r²SCAN run on IrCr2B2 (#58) finished: stiffness coefficient c11 = 400 GPa, stiffness coefficient c12 = 89.5 GPa, stiffness coefficient c13 = 162 GPa, stiffness coefficient c22 = 504 GPa, stiffness coefficient c23 = 174 GPa, stiffness coefficient c33 = 307 GPa
r²SCAN+U run on CrSe2O6 (#14) finished: shear modulus = 25.2 GPa, Young modulus = 61.4 GPa, Poisson ratio (ν) = 0.22, D_calc = 3.92 g cm⁻³, bulk modulus under hydrostatic loading = 31.4 GPa, elastic anisotropy (universal index) = 4.2
r²SCAN+rVV10 run on ZnMg2Te3 (#9) finished: valence-band hole effective mass at an angle of 6° to the reciprocal axis c* = 0.61 m_e, b-axis hole mass m_h,b = 0.86 m_e, effective mass of holes at 6° to the a-axis = 0.97 m_e
r²SCAN+U run on johannsenite (MnCaSi2O6) finished: V/N = 11.6 Å³ per atom; vs lab value: volume = 11.65 Å³/atom (diffraction)
PET-OMAD-S+D3(BJ) (machine-learned potential) run on Na2Bi2O2SSe (P4mm), -1.5% uniaxial strain along [001] finished: V/N = 17.9 Å³ per atom
PBEsol run on Cd2HgS2Se (#156), same cell size and shape as HgZn2S2Se finished: calculated lowest direct band-gap energy E_dir = 0.161 eV
r²SCAN run on Au2Sr3Ge2 (#12) finished: stiffness coefficient c11 = 75.1 GPa, stiffness coefficient c12 = 35.6 GPa, stiffness coefficient c13 = 32.9 GPa, stiffness coefficient c22 = 77.3 GPa, stiffness coefficient c23 = 32.9 GPa, stiffness coefficient c33 = 74.1 GPa
HSE06 run on RhScGe (#189) finished: D(E) averaged from about 0.2 eV below to about 0.2 eV above E_F = 0.254 states/eV per atom